{"formula": "orthorhombic LaInS3", "sg": "Pnma", "xc": "DFT (r2SCAN)", "band gap pressure coefficient [meV/GPa]": 2.7, "calculated hydrostatic deformation potential of the gap (dE_g/dlnV) [eV]": -0.21, "calculated volume deformation potential of the minimum direct band gap [eV]": -0.62, "bulk modulus [GPa]": 78.9}
{"formula": "Rh2O3(II)-type Al2O3", "xc": "derived from the RPA on the volume (on r2SCAN's orbitals)", "RPA mass density [g cm⁻³]": 4.023, "measured": "Al2O3 (corundum, R-3c): density 4 g/cm³ (298 K)"}
{"formula": "tetragonal IrCuAl6", "sg": "P4/mmm", "xc": "MACE-MPA-0 (machine-learned potential)", "minimum optical phonon frequency ω_min at the Γ point (imaginary modes negative) [cm⁻¹]": 67.50}
{"formula": "Ta3VSe6", "sg": "P6322", "xc": "DFT (r2SCAN)", "magnetic moment per atom [Bohr magnetons per atom]": 0.0}
{"formula": "amorphous As39Te33Se28", "xc": "r2SCAN+rVV10", "remark": "a learned potential made the glass; its conductivities tend to be high", "Cahill-Pohl minimum thermal conductivity at room temperature [W/m-K]": 0.26, "high-temperature k_min from the Cahill model [W/m-K]": 0.26, "longitudinal sound velocity [km/s]": 2.23, "transverse speed of sound [km/s]": 1.20}
{"formula": "tetragonal LaFeGa5", "sg": "P4/mmm", "case": "with the lattice vectors of ScFeGa5", "xc": "r2SCAN+rVV10", "D(E) averaged from about 0.2 eV below to about 0.2 eV above EF [states/eV per atom]": 0.433}
{"formula": "tetragonal BeMgSn2As4", "sg": "I-42m", "xc": "PET-OMAD-S (machine-learned potential)", "remark": "without LO-TO splitting", "top zone-centre optical mode [cm⁻¹]": 500}
{"formula": "La2AgZn4Ge3", "sg": "P-4m2", "xc": "DFT (r2SCAN)", "average La Bader charge [e]": 1.50, "average Ag Bader charge [e]": -0.60, "average Zn Bader charge [e]": 0.03, "average Ge Bader charge [e]": -0.85}
{"formula": "tetragonal Y2MnIr3Ge4", "sg": "P-4m2", "xc": "DFT (r2SCAN)", "magnetic moment per atom [Bohr magnetons per atom]": 0.0}
{"formula": "tetragonal AgReO2F4", "sg": "P-42_1m", "xc": "r2SCAN+rVV10", "mh* (ab plane) [m_0]": 5.3}
{"formula": "cubic Ba4Pt", "sg": "Pm-3m", "xc": "DFT (r2SCAN)", "plasma frequency ωp [eV]": 2.56, "root-mean-square Fermi velocity [×10⁵ m/s]": 3.87, "electrical resistivity times electron MFP [×10⁻¹⁶ Ω m²]": 30.6}
{"formula": "orthorhombic La2Au2AlInGa4", "sg": "Pmm2", "case": "1/1 SL", "xc": "DFT (r2SCAN)", "D(E) averaged from about 0.4 eV below to about 0.4 eV above EF [states/eV per atom]": 0.278}
{"formula": "Heusler Co2HfSn", "sg": "Fm-3m", "xc": "r2SCAN with spin–orbit coupling", "orbital moment of Co for a-axis magnetisation [μ_B]": 0.052, "orbital moment of Hf for a-axis magnetisation [μ_B]": -0.008}
{"formula": "orthorhombic TiS2", "sg": "Pca2_1", "case": "with the lattice vectors of HfS2", "xc": "hybrid DFT (HSE06)", "calculated direct band gap [eV]": 1.388}
{"formula": "cubic Hf4C", "sg": "Pm-3m", "xc": "DFT (PBEsol)", "calculated E_gap [eV]": 0.0}
{"formula": "Ba0.5Ca0.5SnO3/BiGa0.5Lu0.5O3 heterojunction, strained to PbZrO3 (001)", "xc": "a dielectric-dependent hybrid with spin–orbit coupling", "remark": "this method failed a lab check: barrier for electrons", "conduction band lineup (BiGa0.5Lu0.5O3 measured from Ba0.5Ca0.5SnO3) [eV]": 1.288}
{"formula": "Y3TaO7", "sg": "C2221", "case": "interstitial Ta, in the growth that favours it most", "xc": "r2SCAN with HSE06 band edges", "formation energy E_f of the defect with charge +5 for a Fermi level at the top of the valence band [eV]": -13.54, "formation energy E_f of the defect with charge +4 for a Fermi level at the top of the valence band [eV]": -10.09, "formation energy E_f of the defect with charge +2 for a Fermi level at the top of the valence band [eV]": -2.93, "formation energy E_f of the defect with charge 0 for a Fermi level at the top of the valence band [eV]": 4.33, "formation energy E_f of the defect with charge -1 for a Fermi level at the top of the valence band [eV]": 8.28}
{"formula": "trigonal K3CmSb2O6", "sg": "P-3m1", "xc": "DFT (r2SCAN)", "average K Bader charge [e]": 0.84, "mean net Bader charge per curium atom [e]": 2.16, "average Sb Bader charge [e]": 1.72, "average O Bader charge [e]": -1.35}
{"formula": "KPaSe4", "sg": "Cmme", "xc": "r2SCAN+rVV10", "average K Bader charge [e]": 0.82, "average Pa Bader charge [e]": 2.12, "average Se Bader charge [e]": -0.74}
{"formula": "westerveldite (FeAs)", "xc": "PBEsol+DMFT", "remark": "not the ground state", "calculated E_gap [eV]": 0.0, "measured": "band gap 0 eV (metallic, no gap)"}
{"formula": "orthorhombic Rb2PbO3", "sg": "Pnma", "xc": "DFT (r2SCAN)", "volume [Å3/atom]": 20, "measured": "volume 20.16 Å³/atom (diffraction)"}
{"formula": "wurtzite ZnTe", "sg": "P63mc", "case": "-2.4% biaxial strain in the (10-10) plane, other dimensions held", "xc": "DFT (LDA)", "remark": "doubtful: the result may owe much to the strain of another method's geometry", "me* [m_0]": 0.08, "measured": "unstrained ZnTe (F-43m): electron mass 0.12 m_e (average weighted mass)"}
{"formula": "rhombohedral SrCa8Bi6", "sg": "R-3", "xc": "r2SCAN and r2SCAN+rVV10", "maximum polar-mode LO frequency ωLO [cm⁻¹]": 202}
{"formula": "orthorhombic KNb3O6(SeO3)2", "sg": "Pbcm", "xc": "DFT (r2SCAN)", "average K Bader charge [e]": 0.90, "average Nb Bader charge [e]": 2.90, "average Se Bader charge [e]": 2.16, "average O Bader charge [e]": -1.16}